{"formula": "Ta2Sn", "sg": "P63/mmc", "xc": "HSE06", "computed band gap E_g [eV]": 0.00}
{"formula": "strontium copper palladium oxide Sr2CuPdO4", "sg": "P4/mmm", "xc": "HSE06", "computed band gap E_g [eV]": 1.78}
{"formula": "Li2PbCl4", "sg": "I-42d", "xc": "HSE06", "computed band gap E_g [eV]": 4.29}
{"formula": "1T-CrTe2", "xc": "r²SCAN+rVV10", "computed band gap E_g [eV]": 0.00}
{"formula": "GaAgSeS", "sg": "I2_12_12_1", "xc": "r2SCAN", "computed band gap E_g [eV]": 1.25, "observed": "GaAgSeS (alloy, I-42d): band gap 2.33 eV (nanostructure, UV-vis absorption edge extrapolation)"}
{"formula": "La2IrAl3 intermetallic", "sg": "P6_3/mmc", "xc": "r2SCAN", "computed band gap E_g [eV]": 0.00}
{"formula": "Ga5NAs3Bi", "sg": "R3m", "xc": "PBEsol", "computed band gap E_g [eV]": 0.00}
{"formula": "Sc2Si4O11", "sg": "P-1", "case": "same cell size and shape as Al2Si4O11", "xc": "GW (G₀W₀@r²SCAN)", "computed band gap E_g [eV]": 7.36}
{"formula": "Ca2Ni3Cu4 intermetallic", "sg": "Fmmm", "xc": "r2SCAN", "computed band gap E_g [eV]": 0.00}
{"formula": "BaLi2PH", "sg": "Cmcm", "xc": "HSEsol", "computed band gap E_g [eV]": 1.80}
{"formula": "BiHgOS", "sg": "C2", "xc": "HSE06", "computed band gap E_g [eV]": 2.48}
{"formula": "CrRh2 intermetallic", "case": "slab cut parallel to the (010) plane, approximately 14 Å in thickness, {10-10}-oriented in the parent hexagonal frame, iridium in place of the outermost rhodium", "xc": "HSEsol", "computed band gap E_g [eV]": 0.00}
{"formula": "rubidium lithium calcium bromide Rb2Li2CaBr6", "sg": "C2/m", "xc": "r²SCAN+rVV10", "computed band gap E_g [eV]": 4.82}
{"formula": "TlTaP2O8", "sg": "C2/m", "xc": "HSE06", "computed band gap E_g [eV]": 4.60}
{"formula": "barium rhenium oxide BaRe2O7", "sg": "C2/c", "xc": "DD-RSH-CAM with spin-orbit coupling", "computed band gap E_g [eV]": 1.79}
{"formula": "PtNi2Pb intermetallic", "sg": "I-4m2", "xc": "rMS-RPBEl", "computed band gap E_g [eV]": 0.00}
{"formula": "scandium selenide Sc2Se3", "sg": "Fddd", "xc": "HSE06", "computed band gap E_g [eV]": 1.46, "observed": "band gap 2.13 eV"}
{"formula": "Ag6GeO8S", "sg": "I4_1/amd", "xc": "GW (G₀W₀@HSE06)", "computed band gap E_g [eV]": 1.53}
{"formula": "Pt2CuAl intermetallic", "sg": "Pmmm", "xc": "SCAN", "computed band gap E_g [eV]": 0.00}
{"formula": "wurtzite MgTe", "xc": "DD-r²SCANH with spin-orbit coupling", "computed band gap E_g [eV]": 3.91, "observed": "band gap 3.49 eV (β, wurtzite, direct)"}
{"formula": "CsAsH", "sg": "C2/m", "xc": "HSEsol", "computed band gap E_g [eV]": 1.12}
{"formula": "cesium telluride Cs2Te", "sg": "Pnma", "xc": "G0W0 with spin-orbit coupling", "computed band gap E_g [eV]": 3.41, "observed": "band gap 3.3 eV"}
{"formula": "Sn4SiS4Se6", "sg": "P3m1", "xc": "r²SCAN0", "computed band gap E_g [eV]": 1.86}
{"formula": "Sc2InN3", "sg": "P-3m1", "case": "+0.5% uniaxial strain along [0001]", "xc": "evGW0@PBEsol", "computed band gap E_g [eV]": 2.25}